First-principles data

HSE (33% exchange) defect energies with mass action predicts that P-doped ZnTe (10^19.3 cm⁻³) grown at 1000 °C with an anion share of 0.33 has a log10 of the hole concentration in cm⁻³ of 19.30, a base-10 logarithm of the compensating charge per cubic centimeter of 16.95 and a dopant chemical potential relative to saturation of -0.110 eV.
DFT (PBE) predicts that L10 PdPt (remark: doubtful: the average over energy may be far from the value at the Fermi level itself, and can even change the other way) has a density of states N(E) averaged over approximately EF ± 0.4 eV of 1.556 states/eV per atom.
PET-OMAD-S (machine-learned potential) gives HfTa₃B₈ (P6/mmm) a second-order elastic constant C44 of 230.4 GPa, a highest Γ-point phonon frequency of the simulation cell of 788.6 cm^-1, a mixing enthalpy with respect to P6/mmm HfB₂ and P6/mmm TaB₂ of -12.20 meV/atom, a Poisson's ratio (Voigt–Reuss–Hill average) of 0.206, a longitudinal wave velocity of the polycrystalline aggregate of 6.520 km/s and a polycrystalline shear wave velocity of 3.967 km/s.
PBE+D3(BJ) predicts that NaInO2 (R-3m) (-1.5% uniaxial strain along [0001]) (remark: doubtful) has a hole eff. mass (directional harmonic avg.) of 1.508 m₀.
r2SCAN meta-GGA predicts that WRuB (Pmma) has a net magnetic moment μ of 0.00 μB per atom.
r2SCAN+rVV10 gives Cs₂Tl₃I₅Br₂ (Pmmm) a net magnetic moment μ of 0.00 μB per atom.
r2SCAN meta-GGA predicts that rhombohedral YOF (R3̄m) has an average volume per atom of 13.1 Å^3/atom. In experiments on YOF (R-3m), the volume is 13.10 Å³/atom (diffraction).
optB86b-vdW gives SrB₂H₆ (R3m) a formation energy of -0.39 eV atom⁻¹.
PET-OMAD-S (machine-learned potential) predicts that TlBiTe2 (C2/m) has an average volume per atom of 33.6 Å^3/atom.
DFT (PBE) gives BaS2O7 (P-1) a formation energy of -1.79 eV atom⁻¹.
r2SCAN meta-GGA predicts that YCo₂Pb (Pmma) has a volumetric mass density of 8.86 g cm⁻³, an E_hull (compound itself excluded from the hull) of 145 meV/atom, an atomization energy per atom of 4.30 eV atom⁻¹ and a density of states at the Fermi level of 0.67 per eV per atom.
r2SCAN, from the optical spectrum gives LiZnIn (Pmma) a plasma frequency ωp of the free electrons of 5.35 eV.
r2SCAN+rVV10 predicts that RbAgSe (Cmcm) has a net magnetic moment μ of 0.00 μB per atom.
r2SCAN+rVV10 predicts that MnBr₃ (Fddd) has a volumetric mass density of 4.46 g cm⁻³, an E_hull (compound itself excluded from the hull) of -26 meV/atom and an atomization energy per atom of 2.92 eV atom⁻¹.
revPBE gives Ge₃Si (P4̄m2) (remark: doubtful: the gap is so narrow that the bands may be crossed or inverted) a theoretical minimum direct band gap of 0.119 eV.
DFT (PBEsol) predicts that CaPb₃ (Pm3̄m) (remark: doubtful: the cell and its end members may not have kept one structure) has a ΔH_mix from the Fm3̄m end members Ca and Pb of -355.4 meV/atom.
HSE06 hybrid DFT predicts that BiBTeO5 (P1) has a theoretical minimum direct band gap of 3.71 eV.
r2SCAN meta-GGA gives K₃TlO₃ (P2₁/c) a volumetric mass density of 4.44 g cm⁻³ and an atomization energy per atom of 3.12 eV atom⁻¹.
r2SCAN+rVV10 gives RbAsF₆ (R3̄m) a net magnetic moment μ of 0.00 μB per atom.
HSE06 with spin-orbit coupling gives HgMo3Se6 (P-6m2) an offset of the lowest direct bandgap above the fundamental bandgap (HSE06 hybrid functional with spin–orbit interaction) of 0.08 eV and an Eg(HSE06) − Eg(HSE06+SOC) of 0.00 eV.
DFT (PBE) gives KNa₃I₄ (Pm3̄m) an average volume per atom of 38.0 Å^3/atom.
HSE (33% exact exchange) with Kumagai-Oba correction predicts that GaSb grown in a hydrogen ambient (10^−1 bar, 400 °C, anion share 0.6) with Zn at a doping level of 10^18.83 cm⁻³ and given a post-growth anneal at 400 °C has an acceptor level measured from the valence-band edge of 0.0106 eV.
r2SCAN meta-GGA gives CsCrMo₂O₈ (P3̄m1) a net magnetic moment μ of 0.00 μB per atom.
PBE0 gives fluorite-type SiO₂ (Fm3̄m) a theoretical band gap of 4.23 eV. As measured, SiO2 (phase not stated) has a band gap of 9.0 eV (indirect).
r2SCAN meta-GGA predicts that AgCrTiS₄ (I2₁2₁2₁) has a largest atom-resolved magnetic moment of 2.76 μ_B, a saturation magnetisation μ_0M_s of 0.00 T and an energy of the lowest non-ferromagnetic order relative to the ferromagnetic state of -6 meV per magnetic atom.
r2SCAN+U predicts that Ni₂P₂O₇ (C2/m) has a volumetric mass density of 4.18 g cm⁻³. When it is measured, the density is 4.1698 g/cm³ (β, single crystal, 853 K, X-ray density, high-temperature Weissenberg X-ray).
r2SCAN gives Zn-doped GaP (10^17.05 cm⁻³) grown at 800 °C with an anion share of 0.7 a log10 of the hole concentration in cm⁻³ of 17.02, a log10 concentration at the solubility limit (at./cm³) of 19.85 and a dopant chemical potential relative to saturation of -1.16 eV.
r2SCANh gives Tl2PtS2 (Pbam) a theoretical minimum direct band gap of 1.36 eV and a volumetric mass density of 9.12 g cm⁻³.
PET-OMat-S (machine-learned potential) predicts that IrCuAl2 (P4/mmm) has a second-order elastic constant C44 of 99.73 GPa, a Poisson's ratio (Voigt–Reuss–Hill average) of 0.322, a longitudinal wave velocity of the polycrystalline aggregate of 5.079 km/s, a polycrystalline shear wave velocity of 2.601 km/s and a θD^el of 363.9 K.
HSE06 hybrid DFT predicts that Ag₂BeGeTe₄ (I4̄) has a theoretical band gap of 1.01 eV.
r2SCAN meta-GGA gives NaCaPtAl (R3m) a net magnetic moment μ of 0.00 μB per atom.
r2SCAN meta-GGA predicts that B3AsS2 (R3m) has a formation energy of -0.24 eV atom⁻¹.